Simulation summary

## GeNiRhTi (I-4m2, #119)
r2SCAN results
G: 60.0 GPa
Young's modulus (Y): 164 GPa
Poisson's ratio σ: 0.36
theoretical density: 8.74 g/cm³
bulk modulus B: 200 GPa
universal anisotropic index: 0.67

## YBCO (Ba2YCu3O7)
r2SCAN results
G: 65.3 GPa
Young's modulus (Y): 167 GPa
Poisson's ratio σ: 0.28
theoretical density: 6.43 g/cm³
bulk modulus B: 121 GPa
universal anisotropic index: 0.49
expt.: shear modulus 38.5 GPa (291 K, bulk YBCO with microcracks), Young's modulus 182 GPa (orthorhombic, 300 K, self-flux grown, AFM force spectroscopy), Poisson's ratio 0.26 (nominal oxygen content), density 6.38 g/cm³ (theoretical (fully dense) density), bulk modulus 106 GPa (powder, 0 K, ultrasonic pulse-echo)

## ordered ZnTe0.25S0.75 (I-42m, #121)
r2SCAN results
G: 32 GPa
Young's modulus (Y): 84 GPa

## La2W3Si4 (P21/c)
r2SCAN results
G: 82.6 GPa
Young's modulus (Y): 209 GPa
Poisson's ratio σ: 0.26
theoretical density: 9.61 g/cm³
bulk modulus B: 146 GPa
universal anisotropic index: 0.16

## F6Na2U (P321, #150)
r²SCAN+U results
G: 21.3 GPa
Young's modulus (Y): 57.0 GPa
Poisson's ratio σ: 0.34
theoretical density: 5.79 g/cm³
bulk modulus B: 58.4 GPa
universal anisotropic index: 1.5
expt.: density 5.74 g/cm³ (β2, hexagonal, X-ray diffraction)

## In3Se4Sn (I4/mmm, #139)
r²SCAN+rVV10 results
G: 18.3 GPa
Young's modulus (Y): 49.7 GPa
Poisson's ratio σ: 0.36
theoretical density: 6.39 g/cm³
bulk modulus B: 58.9 GPa
universal anisotropic index: 0.56

## Cl8FeLi6 (I4/mmm, #139)
r²SCAN+U results
G: 11.3 GPa
Young's modulus (Y): 30.2 GPa
Poisson's ratio σ: 0.34
theoretical density: 2.35 g/cm³
bulk modulus B: 30.7 GPa
universal anisotropic index: 11

## Ba2GeIr (R3m, #160)
r²SCAN+rVV10 results
G: 6 GPa
Young's modulus (Y): 17 GPa